* silicon(IV) sulfide (SiS$_2$) in C2: r²SCAN+rVV10 cell volume per atom 25.4 Å3/atom; vs measured: SiS2 (I-42d): volume 21.34 Å³/atom (diffraction)
* Ba2 Nb1 O6 Sr1 in P2$_1$/c: DFT (r2SCAN) cell volume per atom 16.4 Å3/atom
* Nb1 Pd4 in I4/m, -1.5% biaxial strain in the (001) plane: AM05 cell volume per atom 14.7 Å3/atom
* Ce1 Cl8 Na1 Sn2 in P$\bar{1}$: r²SCAN+U cell volume per atom 30.4 Å3/atom
* Ga2 Mg2 O5 in C2/m: DFT (r2SCAN) cell volume per atom 10.0 Å3/atom
* Mg4 Pt2 Sr1 in P4$_2$/mnm: DFT (r2SCAN) cell volume per atom 21.3 Å3/atom
* gold monoselenide (AuSe) in C2/m: optB86b-vdW cell volume per atom 23.2 Å3/atom; vs measured: volume 23.02 Å³/atom (diffraction)
* In2Ge2O5 in P-3m1: DFT (LDA) cell volume per atom 12.9 Å3/atom
* Al2 Ga1 N3 in I4/mmm, -0.8% biaxial strain in the (001) plane: DFT (PBEsol) cell volume per atom 8.6 Å3/atom
* spinel zinc iron oxide in Fd$\bar{3}$m: hybrid DFT (HSE06) cell volume per atom 10.8 Å3/atom; vs measured: volume 10.74 Å³/atom (diffraction)
* Al1 As1 In1 Sb1 in P222$_1$: DFT (r2SCAN) cell volume per atom 28.7 Å3/atom
* Mg1 Na1 O2 Rb1 in C2/c: DFT (r2SCAN) cell volume per atom 15.8 Å3/atom
* Ce2 Mn1 N3 in Immm: DFT (PBEsol) cell volume per atom 13.0 Å3/atom; vs measured: volume 13.41 Å³/atom (diffraction)
* Ga1 O3 Tl1 in Pnma, no spin: r²SCAN+U cell volume per atom 11.1 Å3/atom
* Ba7Cl2F12 in P-6: DFT (r2SCAN) cell volume per atom 19.4 Å3/atom
* Ge1 Si1 Y1 in P6/mmm, 4 + 4 superlattice: HSE12s cell volume per atom 20.4 Å3/atom